DFT results

hexagonal ordered Hf0.5Zr0.5N (P-6m2) by DFT (r2SCAN) -> volume 11.8 Å³ per atom
orthorhombic RhZr (Pnma) by DFT (r2SCAN) -> volume 18.1 Å³ per atom; vs experimental value: volume 19.66 Å³/atom (diffraction)
arsenopyrite-type AsOsS by DFT (PBEsol) -> volume 16.1 Å³ per atom
trigonal GeHKSi (P-3m1) by DFT (r2SCAN) -> volume 20.5 Å³ per atom
hilgardite-1A (Ca2B5O9Cl·H2O) (P1) by DFT (r2SCAN) -> volume 10.3 Å³ per atom; vs experimental value: volume 10.24 Å³/atom (297 K, diffraction)
rhombohedral ordered AlP0.25As0.75 (R3m) by PBE+D3 -> volume 22.5 Å³ per atom
rhombohedral GaO2Y (R3m) by r2SCANh -> volume 17.1 Å³ per atom
AlGa3B4N4P4 (P-6m2) by PET-OMat-S+D3(BJ) (machine-learned potential) -> volume 14.5 Å³ per atom
Ac2O2Te (I4/mmm) by r2SCAN+rVV10 -> volume 24.3 Å³ per atom
ZnSn3O4 (I4mm), -2% uniaxial strain along [001] by SevenNet-l3i5+D3(BJ) (machine-learned potential) -> volume 17.0 Å³ per atom
tetragonal ordered Hf0.5Ti0.5C (P4/nmm) by DFT (PBEsol) -> volume 11.1 Å³ per atom
tetragonal MoTa (P4/nmm), superlattice with 4/4 periodicity by MACE-MPA-0 (machine-learned potential) -> volume 17.0 Å³ per atom